Calculated properties

According to PBEsol+DMFT, K₂LaO₆Ru [Fm3̄m, No. 225] has an electronic heat capacity coefficient γ of 18.85 mJ/(mol K²). According to PBEsol+DMFT, CInNb₂ [R3̄m, No. 166] has an electronic heat capacity coefficient γ of 4.828 mJ/(mol K²). Experimentally, CInNb2 (P63/mmc) has a Sommerfeld coefficient of 12.6 mJ/(mol K²) (polycrystal, low-temperature heat capacity). According to PBEsol+DMFT, CMoNTa [Pmn2₁, No. 31] has an electronic heat capacity coefficient γ of 4.504 mJ/(mol K²). According to PBEsol+DMFT, GaGe₂Ni₉ [P3̄m1, No. 164] has an electronic heat capacity coefficient γ of 43.18 mJ/(mol K²). According to PBEsol+DMFT, Nb₄O₅ [I4/m, No. 87] has an electronic heat capacity coefficient γ of 8.370 mJ/(mol K²). According to PBEsol+DMFT, CaTi2O4 [Cmcm] has an electronic heat capacity coefficient γ of 10.633 mJ/(mol K²). According to PBEsol+DMFT, BaFNiP [P4/nmm, No. 129] (under biaxial strain of +1.6% in the (001) plane) has an electronic heat capacity coefficient γ of 3.508 mJ/(mol K²). According to PBEsol+DMFT, Hf₂Mo [Cmcm, No. 63] (+2% [010] uniaxial strain, lateral dimensions fixed) has an electronic heat capacity coefficient γ of 9.168 mJ/(mol K²). According to PBEsol+DMFT, the (101̄0) surface plane of CoGeNi [P6̄2m, No. 189] (slab thickness = 5.7 Å) has an electronic heat capacity coefficient γ of 33.72 mJ/(mol K²). At the PBEsol+DMFT level, LaMo2Si2C [P4/mmm] shows an electronic heat capacity coefficient γ of 8.034 mJ/(mol K²). At the PBEsol+DMFT level, LuTiAl6 [P4/mmm] shows an electronic heat capacity coefficient γ of 6.344 mJ/(mol K²). According to PBEsol+DMFT, La₂NiPtZn₄ [Amm2, No. 38] has an electronic heat capacity coefficient γ of 8.608 mJ/(mol K²). According to PBEsol+DMFT, the (100) surface of Co3B [Pnma] (5.1 Å film) has an electronic heat capacity coefficient γ of 78.16 mJ/(mol K²). According to PBEsol+DMFT, CoIrZnZr [F4̄3m, No. 216] has an electronic heat capacity coefficient γ of 2.204 mJ/(mol K²). According to PBEsol+DMFT, antiperovskite Cr₃NPt (remark: not the ground state) has an electronic heat capacity coefficient γ of 35.975 mJ/(mol K²). According to PBEsol+DMFT, VPt5 [Cmmm] has an electronic heat capacity coefficient γ of 28.050 mJ/(mol K²). At the PBEsol+DMFT level, Al₂Co₃Ir₂Pt [Pmmm, No. 47] (under biaxial strain of +1% in the (001) plane) shows an electronic heat capacity coefficient γ of 58.032 mJ/(mol K²). At the PBEsol+DMFT level, NiPrSi [P4/nmm, No. 129] shows an electronic heat capacity coefficient γ of 7.167 mJ/(mol K²). At the PBEsol+DMFT level, Ir₃Ru [Pm3̄m, No. 221] shows an electronic heat capacity coefficient γ of 8.492 mJ/(mol K²). At the PBEsol+DMFT level, Ga₂LaPd₂Sc [P3̄m1, No. 164] shows an electronic heat capacity coefficient γ of 11.562 mJ/(mol K²). According to PBEsol+DMFT, BC₂Fe₃Sc₆Zn₃ [C2/m, No. 12] has an electronic heat capacity coefficient γ of 16.43 mJ/(mol K²). According to PBEsol+DMFT, OsPdSc₂ [P4/mmm, No. 123] (lattice fixed to that of Sc₂OsNi) has an electronic heat capacity coefficient γ of 2.380 mJ/(mol K²). According to PBEsol+DMFT, Co₂Ni [C2/m, No. 12] has an electronic heat capacity coefficient γ of 63.63 mJ/(mol K²). At the PBEsol+DMFT level, Ca₂Rh₂Zn [Immm, No. 71] shows an electronic heat capacity coefficient γ of 4.880 mJ/(mol K²). According to PBEsol+DMFT, Co4Pt5Cd [P4/mmm] (on the lattice of Co4Pt5Zn) has an electronic heat capacity coefficient γ of 141.3 mJ/(mol K²). At the PBEsol+DMFT level, As₂CsFe₂ [I4/mmm, No. 139] shows an electronic heat capacity coefficient γ of 28.550 mJ/(mol K²). In experiments on it, the Sommerfeld coefficient is 184 mJ/(mol K²) (from 1.9 to 10 K, from the normal-state heat capacity, on a single crystal). According to PBEsol+DMFT, the (100) surface plane of CoIrTi₆ [I4/mmm, No. 139] (slab thickness = 6.4 Å) has an electronic heat capacity coefficient γ of 34.848 mJ/(mol K²). At the PBEsol+DMFT level, Co₄CuPd [P6̄, No. 174] (lattice fixed to that of Co₄NiCu) shows an electronic heat capacity coefficient γ of 121.26 mJ/(mol K²). At the PBEsol+DMFT level, MoS₈Sn₃ [P3m1, No. 156] shows an electronic heat capacity coefficient γ of 10.80 mJ/(mol K²). According to PBEsol+DMFT, the (110) surface plane of Al₅Fe₄Ir [P4/mmm, No. 123] (slab thickness = 6.1 Å) has an electronic heat capacity coefficient γ of 127.6 mJ/(mol K²). According to PBEsol+DMFT, NiSe₂ [P3̄m1, No. 164] has an electronic heat capacity coefficient γ of 3.411 mJ/(mol K²). Measurements on NiSe2 (Pa-3) find a Sommerfeld coefficient of 8.49 mJ/(mol K²) (by heat capacity). At the PBEsol+DMFT level, CoMg₄ [C2/c, No. 15] shows an electronic heat capacity coefficient γ of 27.840 mJ/(mol K²).